Compound & Space group & Case & measured & Theory & Remark & Result \\
\hline
BaFe2Se3 & No. 6 & - & - & r2SCAN+rVV10 & - & effective hole mass parallel to a 0.46 m0; effective mass of holes in the b direction 22 m0; out-of-plane hole effective mass (⊥ ab) 23 m0 \\
C16H13FO3S & P-1 & - & - & hybrid DFT (HSE06) & - & theoretical band-gap energy 4.25 eV \\
monoclinic HfO2 & No. 14 & Ho_Hf center & - & r2SCAN with HSE06 band edges & - & E_ZPL (electron capture, initial charge 0) 4.93 eV; Franck-Condon shift d_FC for capture of an electron by a center of charge 0 1.06 eV; mean energy of the phonons coupled to electron capture by a center of charge 0 48 meV; lower-bound Huang-Rhys factor for capture of an electron by the defect with charge 0 21.9; classical barrier height E_b for radiationless electron capture at defect charge 0 3.55 eV; peak emission energy E_em for electron capture at charge 0 (if radiative) 3.87 eV \\
PbZrO4 & I41/a & - & - & GW (G0W0@r2SCAN) & - & theoretical band-gap energy 3.04 eV \\
SrNiSi2 & R-3m & - & - & MACE-MPA-0 (machine-learned potential) & - & elastic modulus C44 49.07 GPa; Poisson's ratio (Voigt–Reuss–Hill average) 0.241; aggregate compressional wave velocity V_P 5.895 km s⁻¹; isotropic aggregate V_S 3.445 km s⁻¹; θ_D from the mean sound velocity 425.4 K \\
PtS2O8 & No. 12 & - & - & G0W0+BSE & - & energy of the first bright exciton 4.274 eV; refractive index at 589 nm including excitonic effects 1.844 \\
WCo(10-10) & No. 194 & 12.4 Å film & - & DFT-PBEsol & - & density of states N(E) averaged over approximately E_F ± 0.2 eV 0.990 states/eV per atom \\
Na2Sc2HfSe6 & C2/m & - & - & r2SCAN+rVV10 & - & magnitude of e²qQ/h at the Sc site 1.95 MHz; highest-frequency Sc NQR line 0.378 MHz; V_zz(Hf) -2.84 ×10²¹ V/m²; η_Q(Hf) 0.63; magnitude of e²qQ/h at the Hf site 231 MHz; highest-frequency Hf NQR line 47.5 MHz \\
Ca2GeB2O7 & No. 113 & - & - & DFT (r2SCAN) & signs depend on the cell's orientation & ionic Pockels coefficient r63 -0.09 pm/V; ionic Pockels coefficient r41 -0.06 pm/V \\
HfTiO4 & No. 109 & - & HfTiO4 (orthorhombic, Pbcn): optical gap = 3.42 eV (film, as deposited, indirect allowed transition, XPS Hf:Ti 0.48:0.52, optical absorption) & hybrid DFT (HSE06) & - & theoretical band-gap energy 3.97 eV \\
Ba2Ga6O11 & No. 58 & K_Ba center, site 4g at 0.03 0.15 0, in the growth that favours it most & - & r2SCAN with HSE06 band edges & further charges may be stable & energy of defect formation with the Fermi level at the gap centre 0.21 eV \\
Tb2Ru3Ge5 & Ibam & - & - & DFT (r2SCAN) & - & average Bader volume per Tb atom 16.6 Å3; average Bader volume per Ru atom 19.0 Å3; average Bader volume per Ge atom 17.1 Å3 \\
BaFe2(SeO3)4 & No. 13 & - & - & hybrid DFT (HSE06) & - & optical permittivity ε_opt 3.62; refractive index 1.90; birefringence δ 0.141; reflectance R (hν < E_g) 0.097; clamped-ion polarisability 31.4 Å³ per formula unit \\
InAl2N3 & No. 164 & at 3 GPa & - & ωB97X & - & theoretical min. direct gap 9.230 eV \\
Ba4Zr3TiO12 & No. 107 & - & - & DFT (r2SCAN) & has imaginary modes & optical permittivity ε_opt 4.77; refractive index 2.18; birefringence δ 0.011; reflectance R (hν < E_g) 0.138; clamped-ion polarisability 38.1 Å³ per formula unit; largest ω_LO among the polar modes 792 cm^-1 \\
SrSbAs & No. 11 & - & - & r2SCAN+rVV10 & - & Sr 4d projected DOS at the Fermi level (states/eV per Sr atom) 0.005; Sb 5s projected DOS at the Fermi level (states/eV per Sb atom) 0.007; Sb 5p projected DOS at the Fermi level (states/eV per Sb atom) 0.032; As 4s projected DOS at the Fermi level (states/eV per As atom) 0.00; As 4p projected DOS at the Fermi level (states/eV per As atom) 0.016 \\
MgCd2ZnSe4 & No. 121 & V_Cd^{×} center, Cd-rich & - & r2SCAN+rVV10 & - & energy of formation 3.93 eV \\
Ge3Si & No. 115 & - & - & hybrid DFT (HSE06) & - & theoretical minimum direct band gap 1.18 eV; theoretical energy gap including spin-orbit interaction 0.83 eV \\
Ca2InGaN2 & No. 99 & at 3 GPa & - & r2SCAN-L & - & mean atomic volume 16.5 Å3/atom \\
ZnGaAlO4 & No. 74 & - & - & hybrid DFT (HSE06) & - & E_form -2.32 eV/atom \\
La5LiS8 & No. 82 & - & - & DFT-PBEsol & - & softest optical mode frequency at q = 0 (negative if unstable) -37.64 cm^-1; ⟨ε_∞⟩ 8.192; isotropically averaged refractive index n(λ → ∞) 2.862; optical anisotropy Δn (n_e − n_o) 0.017 \\
Sr4Zn2In & No. 166 & - & - & DFT (r2SCAN) & - & σ_abs/V for a small spherical nanoparticle in water at λ = 400–700 nm 40 μm²/μm³; σ_abs/V for a small spherical nanoparticle in water at λ = 700–1350 nm 5.8 μm²/μm³ \\
Ti5TaN6 & No. 12 & - & - & DFT (r2SCAN) & - & bulk modulus B_0 303 GPa \\
CsFeS2 & No. 71 & - & - & hybrid DFT (HSE06) & - & theoretical band-gap energy 2.51 eV \\
C2/m Ni3Sn4(20-1)/C2/c LaNbO4(010) interface & - & - & - & r2SCAN+rVV10 & - & shortest film–substrate distance 2.00 Å; dipole potential step across the interface 0.88 eV \\
ScCuSi & No. 62 & - & - & DFT (r2SCAN) & - & unscreened plasma frequency 2.1 eV; rms Fermi velocity √⟨v_F²⟩ 0.29 ×10⁶ m/s; N(E_F) for both spins 0.30 per eV per atom; electron–phonon coupling constant λ 0.19; transport EPC parameter 0.20; phonon energy at which the cumulative transport electron-phonon coupling reaches half its total 24 meV \\
PbSb & No. 194 & - & - & DFT (LDA) & - & shear modulus μ 13 GPa; modulus of elasticity in tension 37 GPa \\
rhombohedral perovskite LaNiO3 & - & Fe_Ni center, 1 in 8 & - & DFT (r2SCAN) & doubtful: the cells may be in different spin or electronic states, so their differences needn't come from the stated change & density of states N(E) averaged over approximately E_F ± 0.4 eV 0.119 states/eV per atom \\
SrTb2O4 & No. 62 & - & - & Boltzmann equation in the hybrid HSE06 & - & relative coherence contribution to the lattice thermal conductivity at 300 K (HSE06) 13.08 %; ratio of maximum to minimum directional lattice thermal conductivity at 300 K from the Boltzmann transport equation with HSE06 2.69; κ_L along the lowest-κ direction at 300 K (HSE06, BTE) 2.18 W m-1 K-1; mean fractional phonon linewidth ⟨Γ/ω⟩ at T = 300 K from HSE06 3.3 %; average lattice thermal conductivity at 300 K from the Boltzmann transport equation (HSE06) 3.44 W m-1 K-1 \\
NaInS2 & No. 166 & - & volume = 20.76 Å³/atom (diffraction) & AM05 & - & mean atomic volume 21.3 Å3/atom \\
Ba3In2Si2 & Immm & - & - & DFT (r2SCAN) & - & lightness in the CIE L*a*b* color space 71; CIE 1976 a* coordinate 1; b* -4; CIELAB chroma C* 4 \\
TiPt2Cu(111) & No. 123 & - & - & the study of adsorption in HSE06 (starting from r2SCAN's structures) & - & H adsorption energy (HSE06) -0.57 eV; CO adsorption energy (HSE06) -1.179 eV; atomic hydrogen adsorption energy minus CO adsorption energy with the HSE06 hybrid functional 0.61 eV \\